beta-Si3N4 / BEEF-vdW / volume 11 Å³/atom; vs measured: volume = 10.39 Å³/atom (200 K, diffraction)
Sr4Ca4Mn7FeO24 (No. 8) / r2SCAN+U / volume 11 Å³/atom